First-principles data

Formula & Symmetry & System & Functional & Remark & Result & measured \\
\hline
PaCs$_{2}$I$_{6}$ & #225 & - & r2SCAN+rVV10 & - & electron density of states mass 11 m_e; effective density of conduction states at 300 K 8.8e+20 per cm³; distance to the next conduction band of its spin 0.00 eV; hole density of states mass 20 m_e; effective density of valence states at 300 K 2.2e+21 per cm³; distance to the next valence band of its spin 1.44 eV & - \\
MoN & P63/mmc & neutral N vacancy, 32-atom cell, N-rich & MS2 & doubtful: it includes the strain energy of another functional's geometry & formation energy 1.43 eV & - \\
Ac$_{2}$CaGe$_{2}$ & #127 & (301) surface plane & r2SCAN+rVV10 & - & work function 3.06 eV & - \\
SrGeO4H2 & I-42d & holes & r2SCAN+SOC & The holes are so heavy that they may hop rather than move in bands, which the calculation assumes & Seebeck coefficient at 600 K (doping 1e+18 per cm³) 844 μV/K; Seebeck coefficient at 600 K (doping 1e+19 per cm³) 646 μV/K; Seebeck coefficient at 600 K (doping 1e+20 per cm³) 448 μV/K; Seebeck coefficient at 600 K (doping 1e+21 per cm³) 249 μV/K & - \\
SiSeS & #12 & (001) surface plane, Se-terminated, with S beneath & r2SCAN+rVV10 & - & outer atoms move out from slab middle (Se) 0.08 Å & - \\
TiCaO$_{3}$ & #74 & electrons & r2SCAN+SOC & - & Seebeck coefficient at 900 K (doping 1e+18 per cm³) -766 μV/K; Seebeck coefficient at 900 K (doping 1e+19 per cm³) -568 μV/K; Seebeck coefficient at 900 K (doping 1e+20 per cm³) -372 μV/K; Seebeck coefficient at 900 K (doping 1e+21 per cm³) -188 μV/K & - \\
CrB2 & R-3m & (01-12) surface & r2SCAN & - & surface energy 2.77 J/m² & - \\
Ni$_{5}$ZrSb & #123 & - & r2SCAN & - & formation energy -0.21 eV per atom & - \\
ordered Hf$_{0.75}$Ti$_{0.25}$Se$_{2}$ & #166 & using the Hf$_{3}$ZrSe$_{8}$ cell parameters & BEEF-vdW & - & calculated smallest direct gap 0.270 eV & - \\
monazite-(Nd) (NdPO$_{4}$) & - & - & LAK & - & isotropic shear modulus 59.5 GPa; isotropic Young's modulus 154 GPa; isotropic Poisson's ratio 0.297; elastic constant C11 264 GPa; elastic constant C12 74.3 GPa; elastic constant C13 77.7 GPa & shear modulus = 61 GPa (monazite), Young's modulus = 157 GPa (polycrystal) \\
Ru$_{3}$ZrRa$_{4}$O$_{12}$ & #166 & - & r2SCAN shifted to the HSE06 gap & - & refractive index at long wavelengths 2.84; electronic permittivity 8.08; refractive index at 589 nm 2.30; birefringence at long wavelengths 1.162; birefringence at 589 nm 0.706; onset of direct absorption at 1 per μm 1.46 eV & - \\
FeTi$_{10}$Sb$_{5}$ & #5 & neutral vacancy on the Sb sublattice (next to 2 Fe and 8 Ti), 32-atom supercell & r2SCAN+rVV10 & doubtful & net spin moment of the cell 0.890 μB & - \\
CoInCr4Se8 & F-43m & - & r2SCAN & - & field gradient Vzz (Co) 0.00 ×10²¹ V/m²; field gradient Vzz (In) 0.00 ×10²¹ V/m²; field gradient Vzz (Cr) -0.81 ×10²¹ V/m²; field gradient's asymmetry (Cr) 0.00; quadrupole coupling size (Cr) 2.95 MHz; highest NQR line (Cr) 1.47 MHz & - \\
wurtzite GeSi & P63mc & - & r2SCAN & - & bulk over shear modulus 1.32; longitudinal sound speed 6.56 km/s; transverse sound speed 4.03 km/s; mean sound speed 4.44 km/s; Debye temperature 477 K; minimum lattice thermal conductivity 1.1 W/(m K) & - \\
GaCdAsS & #160 & F-for-S substitution & HSE06 & - & transition level above valence band (+1/0) 1.39 eV; transition level below conduction band (+1/0) 0.00 eV & - \\
IrAuS4 & P2/m & +2.25% biaxial strain in the (001) plane & HSE06 & - & lattice constant a 4.636 Å; lattice constant b 3.631 Å; lattice constant c 6.973 Å; density 7.321 g/cm³; mean distance to the nearest neighbour 2.288 Å; shortest distance from Ir to its first shell of neighbours 2.359 Å & - \\
GaLaO$_{2}$S & #99 & - & rVV10 & - & mean electron effective mass 0.19 electron masses & - \\
Ba2Sr3Sb4 & P21/c & (100) surface, ending in Sb over Ba & r2SCAN+rVV10 & - & tensile surface stress averaged over directions 0.2 N/m & - \\
Zn$_{5}$Tm$_{4}$Ge$_{6}$ & #36 & - & r2SCAN & - & states at the Fermi level 0.072 per eV per atom & - \\
Al$_{2}$Mn$_{5}$Nb$_{3}$ & #87 & - & r2SCAN & - & formation energy -0.16 eV per atom & - \\
Lu$_{x}$Sc$_{1-x}$Ag$_{4}$ (x = 0.5) & #87 & random alloy & r2SCAN & - & volume 18.2 Å³ per atom & - \\
PuBa$_{3}$Se$_{7}$ & #44 & - & HSE06 & - & calculated least direct gap 1.30 eV & - \\
cubic MgTe$_{2}$(110) on top of monoclinic As$_{2}$Te$_{3}$(001) & - & - & r2SCAN+rVV10 & - & work of separation 0.35 J/m²; shortest distance across 2.83 Å; interface dipole 0.36 eV & - \\
amorphous Ta$_{28.57}$O$_{71.43}$ & - & Br in an interstitial position & HSE06 & this method missed its lab check; a learned potential made the glass & standard deviation over sites of the vertical level above valence band (charge 0 to +1) 0.45 eV; standard deviation over sites of the vertical level above valence band (charge 0 to -1) 0.31 eV; standard deviation over sites of the vertical level above valence band (charge -1 to 0) 0.36 eV & - \\